Within r²SCAN+rVV10 shifted to the HSE06 gap, PaTm3Cs3S8 [R-3m, rhombohedral] is found to have a refractive index at 589 nm (across c) of 2.27 and a refractive index at 589 nm (along c) of 2.08.

Within full matrix elements in PBEsol, on HSE06's bands, defect chalcopyrite cadmium gallium selenide is found to have an electron mobility from full matrix elements of 500 cm²/(V s).

Within DFT (r2SCAN), Sn7Cu4Ca3 [C2/m, monoclinic] is found to have a resistivity times mean free path along worst axis of 30.7 ×10⁻¹⁶ Ω m².

Al2AuAgS4 [P222_1, orthorhombic] was studied in hybrid DFT (HSE06) (remark: doubtful), where its hole mass (harmonic mean over directions) equals 0.960 m_e.

Within r²SCAN with spin–orbit coupling, SrAgTeF [P4/nmm] is found to have a undoped Seebeck coefficient with scattering by density of states (900 K) of -879 μV/K.

Within DFT (r2SCAN), AlMn8Sc3 [P1, triclinic] is found to have a density of 5.04 g/cm³.

In experiments on NbO2 (I41/a), the volume is 11.59 Å³/atom (diffraction). Within DFT-LDA, niobium dioxide [R3m, rhombohedral] is found to have a volume of 12 Å³/atom.

Within DFT (PBEsol), Tl3NaBr4 [Cmmm, orthorhombic] (+3% uniaxial strain along [010]) is found to have a lowest optical phonon at the zone centre (negative if imaginary) of 21.56 cm⁻¹, a mean electronic relative permittivity of 4.676 and a long-wavelength refractive index (mean over directions) of 2.163.